Calculations on Ag2VO3F (space group P21/c) with HSE06 yield a computed direct gap Eg^dir of 2.94 eV and a computed band gap including spin-orbit coupling of 2.91 eV.
Calculations on Zr2CoAg (space group P4/mmm) with r2SCAN yield a volume-normalised absorption cross-section of a small spherical particle in water over 400–700 nm of 18 μm²/μm³ and a volume-normalised absorption cross-section of a small spherical particle in water over 700–1350 nm of 6.2 μm²/μm³.
With r2SCAN with HSE06 band edges, we obtain for Mg-site vanadium in T2-MgAl2C2 a 0–0 transition energy for electron capture starting from charge state +1 of 1.84 eV, an E_rel (e⁻ capture at q = +1) of 0.35 eV, a ⟨ħω⟩ (e⁻ capture, initial q = +1) of 73 meV, a lower bound on the Huang–Rhys factor S for electron capture in charge state +1 of 4.8, a classical electron capture barrier for charge state +1 of 1.58 eV and a peak emission energy Eem for electron capture at charge +1 (if radiative) of 1.49 eV.
Calculations on orthorhombic Sb2Se3 (space group Pnma) with r2SCAN+rVV10 yield a bulk modulus of 26 GPa. Experiment gives Sb2Se3 (Pnma) a bulk modulus of 30 GPa (powder, pressure-volume equation of state).